Calculated properties

LaTiNbO6 [P-31c]; DFT-r2SCAN; 5d-projected electron count per La site in the occupied bands 1.0; VBM-referenced center of mass of the occupied La 5d partial DOS -2.58 eV; 4f-projected electron count per La site in the occupied bands 0.2; VBM-referenced center of mass of the occupied La 4f partial DOS -1.48 eV; 3d-projected electron count per Ti site in the occupied bands 1.9; VBM-referenced center of mass of the occupied Ti 3d partial DOS -2.87 eV
SrCa2Ge6 [P6/mmm]; DFT-r2SCAN; Ca quadrupolar coupling constant CQ (absolute value) 0.255 MHz; position of the highest-frequency peak in the calcium NQR spectrum 0.055 MHz; Vzz at the Ge nucleus -6.45 ×10²¹ V/m²; η of the EFG at Ge 0.21; Ge quadrupolar coupling constant CQ (absolute value) 30.6 MHz; position of the highest-frequency peak in the germanium NQR spectrum 5.07 MHz
MgZnSnSe4 [I-4], free holes; HSE06 + spin-orbit coupling; Seebeck coefficient (1e+18 cm⁻³ doping, 600 K) 636 uV/K; Seebeck coefficient (1e+19 cm⁻³ doping, 600 K) 440 uV/K; Seebeck coefficient (1e+20 cm⁻³ doping, 600 K) 256 uV/K; Seebeck coefficient (1e+21 cm⁻³ doping, 600 K) 111 uV/K
cubic Laves phase LuAl2 [Fd-3m]; OFR2; formation enthalpy -0.53 eV atom⁻¹
β-MnB; DFT-r2SCAN; magnetic moment 1.04 μB/atom; vs experiment: saturation moment per atom 0.96 μB (extrapolated to 0 K)
TlPCl3 [P-1]; r2SCAN+rVV10 shifted to the HSE06 gap; refractive index extrapolated to infinite wavelength 2.11; electronic dielectric constant 4.46; static electronic birefringence 0.559; birefringence at a wavelength of 589 nm 3.308; photon energy hν at the 1 per micron onset of direct absorption 2.07 eV; calculated onset energy in excess of the band gap Eg 0.03 eV
Rb5I3Br2 [C2/m]; r2SCAN+rVV10; energy above the convex hull 7 meV per atom; crystal binding energy relative to isolated atoms 2.96 eV atom⁻¹; mass density 3.57 g/cc; SOC-corrected formation energy -1.803 eV atom⁻¹
Lu5In3 [P6_3/mcm]; rVV10; atomic volume 27.2 Å3/atom
post-perovskite CaIrO3; PBE0 (remark: in its own antiferromagnetic order); magnetic moment 0.00 μB/atom; vs experiment: saturation moment per atom 0.008 μB (polycrystal, 5 K, SQUID magnetometry)
Sc5MgIr4 [P4/mmm]; DFT-r2SCAN; Sc 3d partial density of states at the Fermi level per eV per Sc atom 0.29; Ir 5d partial density of states at the Fermi level per eV per Ir atom 0.35
YZnPO [P4/nmm]; DFT-r2SCAN; band gap pressure coefficient -8.8 meV/GPa; calculated V(dE_g/dV) 0.75 eV; calculated direct-gap volume deformation potential aV 0.75 eV; modulus of hydrostatic compression 86.2 GPa
ScCuZn [P-62m]; DFT-r2SCAN; interband part of Im ε(ω) at a photon energy of 3 eV 8.5; interband part of Im ε(ω) at a photon energy of 5 eV 9.7